Task: estimate the r²SCAN result for Ba8O9 in I4/mmm, no. 139.
Answer: E_form -2.61 eV atom⁻¹

Task: estimate the r2SCAN+rVV10 result for P-6m2 tungsten mononitride (0001)/Pnma germanium monosulfide (100) (remark: this method failed a lab check: work of separation).
Answer: work of separation 2.82 J/m²

Q: What does r²SCAN give for CSi3 in P-4m2, no. 115?
A: The B0 is 133 GPa.

Q: What does r2SCAN+U give for MgMo2O2(PO4)2 in P-1?
A: The nearest-neighbour bond length d(P–O) is 1.52 Å, the nearest-neighbour bond length d(Mo–O) is 1.85 Å and the nearest-neighbour bond length d(Mg–O) is 2.05 Å.

Q: What does r²SCAN give for Al5GaZn6 in Cmmm, no. 65?
A: The ⟨q_Bader⟩(Zn) is -0.35 e, the ⟨q_Bader⟩(Ga) is -0.42 e and the ⟨q_Bader⟩(Al) is 0.51 e.

Q: What does r²SCAN give for ordered Zr2.5Ti0.5Zn2 in P4/mmm, no. 123?
A: The C11 is 140 GPa, the C12 is 90.0 GPa, the C13 is 94.7 GPa, the C33 is 135 GPa, the C44 is 64.3 GPa and the C66 is 58.3 GPa.

Q: What does r²SCAN give for GaMn2N in P63/mmc, no. 194?
A: The N(EF) is 0.43 per eV per atom.

Task: estimate the r2SCAN+rVV10 with HSE06 band edges result for the I4/mmm lanthanum oxytelluride (101)/Cmc21 dicesium trisulfide (110) heterojunction.
Answer: valence band discontinuity ΔEv (positive if higher in the film) 0.802 eV and conduction band discontinuity ΔEc (positive if higher in the film) 1.00 eV

Task: estimate the HSE06+SOC result for mobile holes (h⁺) in ordered ZnSn0.5Ge0.5As2 in I-4, no. 82.
Answer: peak thermoelectric power factor per relaxation time at 300 K for a thermopower magnitude of 100 μV/K or more 5.8 ×10¹⁰ W/(m K² s) and peak thermoelectric power factor per relaxation time at 600 K for a thermopower magnitude of 100 μV/K or more 26 ×10¹⁰ W/(m K² s)

Task: estimate the HSE06 result for the V_Au (q = 0) defect (site 1 of 7) in Au13Pd3 in Amm2, no. 38 (in the palladium-rich limit, using a cell of 32 atoms) (remark: doubtful: it includes the strain energy of another functional's geometry).
Answer: defect formation energy 0.71 eV

Q: What does r2SCAN+rVV10 give for Cl4NaTlZn in P21/m, no. 11?
A: The principal EFG component Vzz at the Zn site is 1.20 ×10²¹ V/m², the Zn-site field-gradient asymmetry parameter is 0.74, the magnitude of e²qQ/h at the Zn site is 3.55 MHz and the maximum zinc nuclear quadrupole resonance (NQR) frequency is 0.980 MHz.

Q: What does r2SCAN+rVV10 give for BaCl6HgMg in P312, no. 149?
A: The distance to the convex hull is 59 meV per atom, the energy of cohesion is 3.38 eV atom⁻¹, the mass density is 3.74 g/cc and the formation enthalpy with spin-orbit coupling is -1.972 eV atom⁻¹.

Q: What does HISS give for WMoIrCo in Pmmm?
A: The frequency of the lowest Γ-point optical mode (negative values denote imaginary frequencies) is 128.5 cm-1.

Q: What does r²SCAN give for BF5Sr in C2/c, no. 15?
A: The distance to the convex hull is 99 meV per atom, the energy of cohesion is 5.31 eV atom⁻¹ and the mass density is 2.53 g/cc.

Task: estimate the r²SCAN result for FeGe2 in P4/mmm.
Answer: E_form 0.14 eV atom⁻¹

Task: estimate the r²SCAN result for CdF7NaZn2 in Imma, no. 74.
Answer: electron effective mass along the b axis 0.49 mₑ, conduction-band effective mass along a 0.51 mₑ and effective electron mass in the c direction 0.53 mₑ

Task: estimate the r²SCAN result for ordered CdGe0.5Si0.5P2 in I-4, no. 82 (T = 600 K).
Answer: median mean free path of heat carriers 210 nm, thermal-conductivity-weighted median phonon group velocity 2.7 km/s and median heat-carrier lifetime 60 ps

Task: estimate the r2SCAN+D3(BJ) result for Hf3S4Se2 in P3m1, no. 156.
Answer: mass density 6.509 g/cc, mean nearest-neighbour (NN) spacing 2.569 Å, a 3.669 Å, c-axis lattice parameter 17.98 Å and average distance from the Hf site to its 6 nearest neighbors 2.583 Å

Task: estimate the r²SCAN result for Be3SiTi2 in R-3m, no. 166.
Answer: maximum local magnetic moment 0.60 Bohr magnetons, net magnetization 0.00 T, Fermi-level spin polarization magnitude 0.00 % and E(lowest non-FM order) − E(FM) -13 meV per magnetic atom

Q: What does r²SCAN give for CaCu2Si in Cmcm, no. 63?
A: The ⟨q_Bader⟩(Ca) is 1.38 e, the ⟨q_Bader⟩(Cu) is -0.49 e and the ⟨q_Bader⟩(Si) is -0.39 e.

Q: What does r2SCAN+U give for Cl6InNpSn in P-31c, no. 163?
A: The local magnetic moment on Np is 3.71 Bohr magnetons.

Task: estimate the r2SCAN+rVV10 result for the (113) surface of LaPdIn5 in P4/mmm.
Answer: surface energy σ 0.98 J/m²

Q: What does r²SCAN give for α-B3BiO6?
A: The O 2p orbital occupancy per atom is 4.9 and the centre of gravity of the occupied O 2p states with respect to the top of the valence band is -3.11 eV.

Q: What does HISS+SOC give for the (001) surface plane of BiF3 in Cmcm, no. 63 (10.9 Å thick)?
A: The calculated Eg (direct) is 6.140 eV.

Task: estimate the r²SCAN result for BaRhPdAs2 in I-4m2.
Answer: As 4s orbital occupancy per atom 1.7, occupied As 4s band centre relative to EF -11.63 eV, As 4p orbital occupancy per atom 3.8 and occupied As 4p band centre relative to EF -3.79 eV

Q: What does r²SCAN give for Ir3Pu5 in I4/mcm, no. 140?
A: The R(450 nm) is 52 %, the R(550 nm) is 56 %, the R(633 nm) is 59 % and the R(650 nm) is 59 %.

Task: estimate the r²SCAN result for the (120) surface plane of S4Ti5 in I4/m, no. 87.
Answer: electron work function 3.42 eV

Q: What does HSE06 give for ordered Mg0.5Cd0.5S0.25Se0.75 in P3m1, no. 156?
A: The E_form is -1.10 eV atom⁻¹.

Q: What does r²SCAN give for Ge7Y3 in C2/m, no. 12?
A: The volume per atom is 21.0 Å³/atom.

Task: estimate the r²SCAN result for BiPSc4Te2 in P2/m, no. 10.
Answer: resistivity × MFP, worst axis 34.4 ×10⁻¹⁶ Ω m²

Task: estimate the r2SCAN0 result for CaC2-type BaO2 (remark: without LO-TO splitting).
Answer: highest Γ-point phonon frequency 979 cm-1
As measured, it has a highest zone-centre phonon of 843 cm⁻¹ (powder, Raman).

Task: estimate the r²SCAN result for Al4IrPt3Sr2 in P-4m2, no. 115.
Answer: a-axis resistivity at 300 K 21 uOhm cm and ρ (I ∥ c) at 300 K 32 uOhm cm